Simulation summary

Task: estimate the HSE06 result for cubic barium tin oxide.
Answer: calculated widest gap near the Fermi level 2.521 eV and calculated gap between filled and empty levels 2.521 eV
In the lab, it shows a band gap of 3.0 eV.

Task: estimate the HSE06 result for Sn-site Mn (MnSn) in strontium orthostannate (Sr2SnO4) (P42/ncm) (substituted fraction x = 1/4).
Answer: calculated widest gap near the Fermi level 3.020 eV, calculated gap between filled and empty levels 3.020 eV, net spin moment of the cell 3 μB and largest spin moment on one atom 2.760 μB
Measurements on undoped Sr2SnO4 (Cmce) find an optical gap of 4.6 eV (roughly, at an unstated temperature, by optical absorption).

Q: What does HSE06 give for a neutral vacant Al site (VAl) (next to 4 As) in GaAlAsSb (P-4m2) (32 atoms per supercell)?
A: The calculated widest gap near the Fermi level is 0.838 eV and the calculated gap between filled and empty levels is 0.000 eV.

Task: estimate the DD-r²SCANH result for S substituting for O in ScOF (P41212) (1 in 16).
Answer: calculated widest gap near the Fermi level 6.112 eV and calculated gap between filled and empty levels 6.112 eV

Task: estimate the HSE06 result for SrY2F8 (P4/mmm).
Answer: calculated widest gap near the Fermi level 8.922 eV and calculated gap between filled and empty levels 8.922 eV

Q: What does LDA give for Al-site Sn (SnAl) in K2H2AlOF5 (Cmcm) (substituted fraction x = 1/4) (remark: doubtful: it relaxed to a cell whose proportions differ from the given one's by over 8%)?
A: The calculated widest gap near the Fermi level is 3.391 eV and the calculated gap between filled and empty levels is 0.143 eV.

Q: What does HSE06 give for Al-site Pb (PbAl) in LuAP (LuAlO3) (Imma) (substituted fraction x = 1/8)?
A: The calculated widest gap near the Fermi level is 2.325 eV, the calculated gap between filled and empty levels is 1.110 eV, the net spin moment of the cell is 1 μB and the largest spin moment on one atom is 0.320 μB.

Q: What does CAM-B3LYP give for neutral Ga on the In site (GaIn) (site 1 of 4) in In2Ga2P3As (P1) (32 atoms per supercell)?
A: The calculated widest gap near the Fermi level is 3.742 eV and the calculated gap between filled and empty levels is 3.742 eV.